DFT results

r2SCAN + spin-orbit coupling run on TlAcOBr₂ (P4/nmm, No. 129) finished: r2SCAN gap with the coupling = 2.42 eV
r2SCAN + spin-orbit coupling run on Cs₂CaCu₂Cl₆ (C2/m, No. 12) finished: r2SCAN gap with the coupling = 2.89 eV
r2SCAN + spin-orbit coupling run on TlAgS (Pnma) finished: r2SCAN gap with the coupling = 0.56 eV
r2SCAN + spin-orbit coupling run on Ca3InP3 (Pnma) finished: r2SCAN gap with the coupling = 1.31 eV
r2SCAN + spin-orbit coupling run on Fr4NaCl5 (R-3m) finished: r2SCAN gap with the coupling = 4.70 eV
r2SCAN + spin-orbit coupling run on TlSrO₂Cl (P2₁/m, No. 11) finished: r2SCAN gap with the coupling = 2.47 eV
r2SCAN + spin-orbit coupling run on PbAuO₂ (P1̄, No. 2) finished: r2SCAN gap with the coupling = 0.56 eV
r2SCAN + spin-orbit coupling run on C₁₁H₁₀O₂ (P1̄, No. 2) finished: r2SCAN gap with the coupling = 2.83 eV
r2SCAN + spin-orbit coupling run on Ac3O4At (P4/mmm) finished: r2SCAN gap with the coupling = 2.61 eV
r2SCAN + spin-orbit coupling run on C₁₂H₁₃BrO₂ (C2, No. 5) finished: r2SCAN gap with the coupling = 4.27 eV
r2SCAN + spin-orbit coupling run on Y7CoI12 (R-3) finished: r2SCAN gap with the coupling = 0.32 eV
r2SCAN + spin-orbit coupling run on K₄HBrCl₂ (P2/m, No. 10) finished: r2SCAN gap with the coupling = 4.35 eV
r2SCAN + spin-orbit coupling run on Ca₂Mg(BO₃)₂ (R3̄m, No. 166) finished: r2SCAN gap with the coupling = 4.75 eV
r2SCAN + spin-orbit coupling run on HfTeSe₄ (C2/m, No. 12) finished: r2SCAN gap with the coupling = 0.65 eV
r2SCAN + spin-orbit coupling run on Cu₂O₃ (Fdd2, No. 43) finished: r2SCAN gap with the coupling = 0.41 eV
r2SCAN + spin-orbit coupling run on Cs₃Bi₃SnS₈ (R3̄m, No. 166) finished: r2SCAN gap with the coupling = 1.24 eV
r2SCAN + spin-orbit coupling run on K₃Ac₃ZrS₈ (R3̄m, No. 166) finished: r2SCAN gap with the coupling = 2.51 eV
r2SCAN + spin-orbit coupling run on KTl2AuO2 (Pnnm) finished: r2SCAN gap with the coupling = 0.51 eV
r2SCAN + spin-orbit coupling run on Ag₂SiTeS₄ (P1, No. 1) finished: r2SCAN gap with the coupling = 1.23 eV
r2SCAN + spin-orbit coupling run on CsRb2AlSb2 (Ibam) finished: r2SCAN gap with the coupling = 0.90 eV
r2SCAN + spin-orbit coupling run on BPS4 (I222) finished: r2SCAN gap with the coupling = 2.28 eV; vs experiment: BPS4 (alloy, Ibam): band gap = 3.3 eV (UV-vis-NIR spectroscopy)
r2SCAN + spin-orbit coupling run on PbBr₃ (C2/m, No. 12) finished: r2SCAN gap with the coupling = 1.89 eV
r2SCAN + spin-orbit coupling run on Cs2Be2O3 (P21/c) finished: r2SCAN gap with the coupling = 3.80 eV
r2SCAN + spin-orbit coupling run on C₁₂H₁₃NO (P2₁, No. 4) finished: r2SCAN gap with the coupling = 2.04 eV
r2SCAN + spin-orbit coupling run on Li₄NBr (R3̄m, No. 166) finished: r2SCAN gap with the coupling = 2.25 eV
r2SCAN + spin-orbit coupling run on LiGeTe₂ (P1̄, No. 2) finished: r2SCAN gap with the coupling = 0.57 eV
r2SCAN + spin-orbit coupling run on Ag₃CoF₆ (Immm, No. 71) finished: r2SCAN gap with the coupling = 1.23 eV
r2SCAN + spin-orbit coupling run on Cs₂LiCaCl₅ (Cmc2₁, No. 36) finished: r2SCAN gap with the coupling = 5.60 eV
r2SCAN + spin-orbit coupling run on Cs₃NaGe₄ (Cmcm, No. 63) finished: r2SCAN gap with the coupling = 1.35 eV
r2SCAN + spin-orbit coupling run on AlTiVO₆ (P4₂nm, No. 102) finished: r2SCAN gap with the coupling = 1.41 eV
r2SCAN + spin-orbit coupling run on SrAgSbTe₃ (P2₁/m, No. 11) finished: r2SCAN gap with the coupling = 0.63 eV
r2SCAN + spin-orbit coupling run on RbLiB₂Br₈ (R3̄, No. 148) finished: r2SCAN gap with the coupling = 5.06 eV